Within r2SCAN+U, MnV2O6 (P-31m, trigonal) is found to have a formation enthalpy of -2.26 eV atom⁻¹. Experimentally, MnV2O6 (C2/m) has a formation enthalpy of -477.9 kcal/mol (298 K, calorimetry). Within DFT (r2SCAN), ScPd2Ag (P4/mmm) is found to have a nearest-neighbour bond length d(Pd–Ag) of 2.81 Å and a nearest-neighbour bond length d(Sc–Pd) of 2.81 Å. Within DFT (r2SCAN), Li2SmGdF8 (I-4) is found to have a hole effective mass in the ab plane of 26 m0 and a hole eff. mass (c direction) of 22 m0. Mg4PdPt2Au (R-3m, rhombohedral) was studied in DFT (r2SCAN), where its DOS(EF) equals 0.31 per eV per atom. C14 ScFe2 (P63/mmc, hexagonal) was studied in AM05, where its formation enthalpy equals -0.23 eV atom⁻¹. Within r2SCAN+U, ordered Na1.5Li0.5PuO3 (C2/m, monoclinic) is found to have an energy above the ground-state hull of 39 meV/atom and a ρ of 6.76 g/cm3. Within DFT (r2SCAN), MoPdAu (I4mm, tetragonal) is found to have an ε2^inter(0.5 eV) of 96, an ε2^inter(0.75 eV) of 75, an ε2^inter(1 eV) of 48, an ε2^inter(1.25 eV) of 44, an ε2^inter(1.5 eV) of 24 and an ε2^inter(2 eV) of 17. The (11-2) surface of CsPt2P2 (C2/m) was studied in DFT (r2SCAN), where its γ_surf equals 0.36 J/m^2. A bismuth-site vacancy (V_Bi) in monoclinic BaBiO3 (C2/m, monoclinic) (2a (0, 0, 0), allowed μi giving the lowest defect ΔHf) was studied in r2SCAN with HSE06 band edges (remark: further charges may be stable), where its ΔHf (EF = E_VBM + Eg/2) equals 1.67 eV. CuAgZn6 (Pmm2, orthorhombic) was studied in DFT (r2SCAN), where its elastic stiffness C11 equals 199 GPa, its elastic stiffness C12 equals 81.2 GPa, its elastic stiffness C13 equals 73.1 GPa, its elastic stiffness C22 equals 149 GPa, its elastic stiffness C23 equals 81.6 GPa and its elastic stiffness C33 equals 159 GPa. Within DFT (r2SCAN), Ti6MnP2 (P-62m) is found to have a CIELAB lightness L* of 79, a CIELAB a* of 2, a CIELAB yellow-blue coordinate b* of 6 and a chroma in the CIE L*a*b* colour space of 6. Within DFT (r2SCAN), CoAs (P63/mmc) is found to have a DOS(EF) of 0.49 per eV per atom. IrPtIn2 (P4/mmm, tetragonal) was studied in DFT (r2SCAN), where its formation enthalpy equals -0.32 eV atom⁻¹. Within r2SCAN with HSE06 band edges, a gallium-site vacancy (V_Ga) in luzonite-type In0.25Ga0.75P (remark: further charges may be stable) is found to have a luminescence band width at 300 K for capture of a hole by the defect with charge 0 of 0.34 eV. KAgAu2Se2 (C2/m) was studied in PET-OMat-S (machine-learned potential), where its lowest zone-center optical phonon frequency (negative if imaginary) equals 30.53 1/cm. Within r2SCAN+rVV10, melt-quenched amorphous GeSbTe (atomic ratio Ge:Sb:Te = 22:48:30) (remark: a learned potential made the glass) is found to have a mass density of 5.865 g/cm3, an elastic modulus of 29.942 GPa, an average coordination number of 3.043, a mean bond length of 2.789 Å and an energy of formation from the elements of 0.091 eV atom⁻¹. La2Co5Zn5 (Pmmm, orthorhombic) was studied in DFT (r2SCAN), where its maximum ρλ over the transport axes equals 35.1 ×10⁻¹⁶ Ω m². Within r2SCAN with HSE06 band edges, a hydrogen-site vacancy (V_H) in MgMoO4·H2O (P-1, triclinic) (Wyckoff site 2i, x = 0.42, y = 0.91, z = 0.81) is found to have a N_unpaired (q = +2) of 1, a N_unpaired (q = +1) of 0.00, a N_unpaired (q = 0) of 1 and a N_unpaired (q = -1) of 0.00. LiSrFeF6 (P21/c, monoclinic) was studied in r2SCAN+U, where its computed band-gap energy equals 4.03 eV. Within DFT (r2SCAN), SrCu2P2 (I4/mmm, tetragonal) is found to have an ε2^inter(0.5 eV) of 7.2, an ε2^inter(0.75 eV) of 6.2, an ε2^inter(1 eV) of 8.2, an ε2^inter(1.25 eV) of 9.0, an ε2^inter(1.5 eV) of 17 and an ε2^inter(2 eV) of 12. PtCuZn2 (Pmmn, orthorhombic) was studied in DFT (r2SCAN), where its electron occupation of the 5d subshell per platinum atom equals 9.4, its mean energy of the filled platinum 5d states measured from the Fermi level equals -3.67 eV, its electron occupation of the 3d subshell per copper atom equals 9.8, its mean energy of the filled copper 3d states measured from the Fermi level equals -3.16 eV, its electron occupation of the 3d subshell per zinc atom equals 10 and its mean energy of the filled zinc 3d states measured from the Fermi level equals -7.67 eV. cubic perovskite CsCdCl3 (under biaxial strain of +4.5% in the (001) plane, other dimensions fixed) was studied in DFT-PBEsol, where its computed band-gap energy equals 1.47 eV. In experiments on unstrained CsCdCl3 (P63/mmc), the optical gap is 4.75 eV (optical absorption). Within hybrid DFT (HSE06), YAg(SO4)2 (P21/m, monoclinic) is found to have a computed band-gap energy of 5.05 eV. MgS (F-43m, cubic) was studied in DFT (r2SCAN), where its ρ equals 2.06 g/cm3 and its E_coh per atom equals 3.98 eV atom⁻¹. When MgS (Fm-3m) is measured, the density is 2.68 g/cm³ (pycnometry) and the cohesive energy is 185 kcal/mol, or 4.01 eV per atom (298 K).